## ZrO₂ (#29), uniaxial strain ∥ [100]: +2.4%
MACE-MPA-0 (machine-learned potential) results
cell volume per atom: 12.0 Å3/atom
lab value: unstrained ZrO2 (Pca21): volume 11.28 Å³/atom (diffraction)

## alpha-MgH₂ (#136), uniaxial strain ∥ [110]: -0.5%
DFT (PBEsol) results
cell volume per atom: 10.0 Å3/atom
lab value: unstrained MgH2 (P42/mnm): volume 10.27 Å³/atom (diffraction)

## InZrCl₄F (#59)
r2SCAN+rVV10 results
cell volume per atom: 25.1 Å3/atom

## PbSnF₆ (#148)
DFT (PBE) results
cell volume per atom: 14.6 Å3/atom

## DyAu2Al2 (P4/nmm)
DFT (r2SCAN) results
cell volume per atom: 19.3 Å3/atom

## NaMn2O4 (C2/m)
DFT (PBE) results
cell volume per atom: 11.4 Å3/atom

## body-centered cubic V, uniaxial strain ∥ [001]: +1.5%
DFT (PBEsol) results
cell volume per atom: 13.0 Å3/atom
lab value: unstrained V (Im-3m): volume 13.86 Å³/atom (diffraction)

## NaLi₃Cl₄ (#221)
PBE+D3(BJ) results
cell volume per atom: 17.6 Å3/atom

## FeVMoO7 (R-3)
r2SCAN+U results
cell volume per atom: 17.6 Å3/atom
lab value: FeVMoO7 (P-1): volume 14.30 Å³/atom (153 K, diffraction)

## zinc-blende AlP (#216), uniaxial strain ∥ [001]: +1.6%
DFT-LDA results
cell volume per atom: 20.2 Å3/atom

## Mg₂TiSiO₆ (#146)
DFT-LDA results
cell volume per atom: 9.2 Å3/atom

## GeSiO₄ (#82)
rigid-ion Morse (force field) results
remark: doubtful
cell volume per atom: 18.9 Å3/atom

## BaSrRu2O6 (P4/mmm)
DFT (r2SCAN) results
cell volume per atom: 12.6 Å3/atom

## Nb₂Cd (#69)
DFT (PBE) results
cell volume per atom: 19.0 Å3/atom

## wurtzite LiBr
DFT (r2SCAN) results
cell volume per atom: 25.0 Å3/atom
lab value: LiBr (Fm-3m): volume 20.81 Å³/atom (diffraction)

## PdO₂ (#166)
DFT (PBE) results
cell volume per atom: 14.2 Å3/atom